When tetragonal Cu2GaInTe4 (I-4) is calculated with HSE06 with spin–orbit coupling, the σ_a/τ (undoped, 600 K) is 0.00017 ×10¹⁸ per Ω m s, the σ_a/τ (undoped, 900 K) is 0.0086 ×10¹⁸ per Ω m s, the conductivity-to-relaxation-time ratio (undoped, c direction, 600 K) is 0.00015 ×10¹⁸ per Ω m s and the conductivity-to-relaxation-time ratio (undoped, c direction, 900 K) is 0.0071 ×10¹⁸ per Ω m s.

We ran r²SCAN on MgZr3Co8 (R3m) and found that its volume dependence of the magnetic moment, ∂ln m/∂ln V is 1.78 and its hydrostatic bulk modulus is 152 GPa.

In the lab, Cs3Sb2Cl9 (Pnma) shows an optical gap of 2.98 eV (orthorhombic beta phase, UV-vis diffuse reflectance). We ran HSE06 on Cs3Sb2Cl9 (Pnma) and found that its theoretical direct gap E_g^dir is 2.98 eV.

When tetragonal LiMoPd3 (I4mm) is calculated with r²SCAN, the theoretical density is 9.80 g/cc, the energy above the lowest-energy combination of other phases is 60 meV/atom, the energy of cohesion is 4.08 eV/atom and the electronic DOS g(E_F) is 0.52 per eV per atom.

We ran r²SCAN with spin–orbit coupling on negative charge carriers (e⁻) in monoclinic BGaH6 (C2/c) and found that its thermoelectric power at 600 K and a carrier density of 1e+18 cm⁻³ is -633 μV/K, its thermoelectric power at 600 K and a carrier density of 1e+19 cm⁻³ is -436 μV/K, its thermoelectric power at 600 K and a carrier density of 1e+20 cm⁻³ is -252 μV/K and its thermoelectric power at 600 K and a carrier density of 1e+21 cm⁻³ is -98 μV/K.

When cryolite-type F6GaNa3 is calculated with r²SCAN, the specific heat capacity at constant volume c_V (T = 298 K) is 0.851 J/(g K).

We ran HSE06 on tetragonal CuIn3P2Te2 (001) (P-4m2) (outermost layer a half-occupied layer of Cu, subsurface Te, from the bulk band edges) and found that its VBM depth below vacuum is 5.04 eV.

When Ni2TeSe (Cm) is calculated with r²SCAN, the formation energy per atom is -0.20 eV/atom.

When La2Mg15Al2 (R-3m) is calculated with r²SCAN, the formation energy per atom is -0.09 eV/atom.

We ran HSE06 on rhombohedral Br6Li2SnV (R3) and found that its theoretical direct gap E_g^dir is 3.52 eV and its theoretical SOC-corrected band gap is 3.47 eV.

When hexagonal AuBiCa (P6_3mc) is calculated with r²SCAN, the minimum optical phonon frequency ω_min at the Γ point (imaginary modes negative) is 46.18 cm^-1.

We ran r²SCAN on rhombohedral Ca4H10Pu (R-3m) and found that its d_NN(Pu–H) is 2.30 Å and its d_NN(Ca–H) is 2.33 Å.

We ran r²SCAN+rVV10 on tetragonal FeNiTe2 (P-4m2) and found that its n(Ni 3d) per atom summed over filled states is 8.9, its DOS-weighted average of E − E_F over occupied Ni 3d states is -1.79 eV, its n(Fe 3d) per atom summed over filled states is 6.6, its DOS-weighted average of E − E_F over occupied Fe 3d states is -3.18 eV, its n(Te 5s) per atom summed over filled states is 1.9 and its DOS-weighted average of E − E_F over occupied Te 5s states is -11.66 eV.

We ran HSE06 on C12H12Cl2N2O3 (P-1) and found that its theoretical direct gap E_g^dir is 3.08 eV and its theoretical SOC-corrected band gap is 3.08 eV.

When LiScPtSi (F-43m) is calculated with WC, the bulk modulus B is 131 GPa.

We ran r²SCAN on VCo3Be2 (Cmmm) and found that its theoretical E_gap is 0.00 eV.